Simulation summary

PBEsol run on rock-salt AlSb finished: theoretical density = 5.361 g/cm3, ⟨dNN⟩ = 2.845 Å, cell length a = 5.691 Å, smallest separation between any aluminum atom and another atom = 2.845 Å; vs experimental value: AlSb (sphalerite, F-43m): density = 4.218 g/cm³
r²SCAN run on Ti2Fe3Sn intermetallic (No. 164), ISPIN = 1 finished: theoretical density = 8.01 g/cm3, E_coh = 4.56 eV/atom
MS2 run on MgZn2Se3 (magnesium zinc selenide) (No. 119) finished: hole effective mass (harmonic mean over directions) = 0.366 m_0
rev-vdW-DF2 run on Lu2SbSe3I3 (No. 8) finished: formation enthalpy = -1.16 eV/atom
rSCAN run on matlockite-type SrFCl, O_F defect, doped with 25% oxygen finished: calculated largest Eg near the Fermi energy = 4.329 eV, calculated E_gap (HOMO-LUMO) = 1.776 eV
PET-OMAD-S (machine-learned potential) run on AlB2-type NbB2, at p = 4 GPa finished: VRH shear modulus G = 195.2 GPa, polycrystalline Young's modulus (Hill) = 468.5 GPa, C11 = 546.3 GPa, C12 = 107.0 GPa, C13 = 172.7 GPa, C33 = 362.7 GPa; vs experimental value: NbB2 (P6/mmm) at ambient pressure: Young's modulus = 637 GPa (298 K)
r²SCAN run on CsCl-type YAu finished: calculated bandgap energy = 0.00 eV
r²SCAN run on CoOsNbO6 (cobalt osmium niobium oxide) (No. 102) finished: net magnetization = 0.00 μB/atom
r²SCAN run on ZrNbCN (No. 123) finished: formation enthalpy = -1.23 eV/atom
optB86b-vdW run on AlB2-type ZrB2 finished: V/N = 10.2 Å^3/atom; vs experimental value: volume = 10.18 Å³/atom (diffraction)
PBEsol+DMFT at 600 K with a fixed double counting, paramagnetic run on Fe2Ir (P-3m1), double counting: fixed, kelvin: 600 finished: energy gap from paramagnetic DMFT = 0.0 eV, largest persistent on-site moment along one axis in the paramagnetic DMFT solution = 2.5 μB, maximum DMFT instantaneous local moment √⟨m_z²⟩ = 2.74 μB
vdW-DF-cx run on Sr2Ag intermetallic (No. 139) finished: theoretical density = 4.38 g/cm3, DOS at EF = 0.97 per eV per atom
HSE06 run on Bi5O4S2Cl3 (I4mm) finished: calculated lowest direct bandgap = 1.31 eV
HSE06 run on CsYTe2 (cesium yttrium telluride) (No. 166) finished: calculated bandgap energy = 1.95 eV
PBE run on Cs4Pb4Sn5 intermetallic (No. 107) finished: theoretical density = 5.16 g/cm3, E_coh = 2.58 eV/atom
r²SCAN run on Mg2Cu (Fddd) finished: net magnetization = 0.00 μB/atom
PBE run on Sc3Co4Al intermetallic (No. 139) finished: formation enthalpy = -0.40 eV/atom
PET-OMAD-S (machine-learned potential) run on Nb6InSn intermetallic (No. 200) finished: formation enthalpy = -0.11 eV/atom
PET-OMAD-S (machine-learned potential) run on KF (Fm-3m) finished: V/N = 18.7 Å^3/atom; vs experimental value: volume = 19.11 Å³/atom (diffraction)
r²SCAN+rVV10 run on BaHgGeS4 (No. 40) finished: formation enthalpy = -1.04 eV/atom
r²SCAN+rVV10 run on TlSeCN (No. 129) (remark: without LO-TO splitting) finished: highest optical phonon frequency at Γ = 2054 cm⁻¹
r²SCAN+rVV10 run on Cs3In2Cl9 (R-3c) finished: theoretical density = 3.79 g/cm3, decomposition energy ΔEd (compound minus competing phases) = -42 meV atom⁻¹, E_coh = 3.33 eV/atom
r²SCAN, averaged at 300 K run on cubic double perovskite Sr2AlSbO6 finished: direction-averaged hole mass = 1.71 m_0
HSE06 run on threefold-coordinated oxygen vacancy in a 5 nm HfO2 film on 3.34 nm of SiO2 finished: binding energy E_bind = 0.000 eV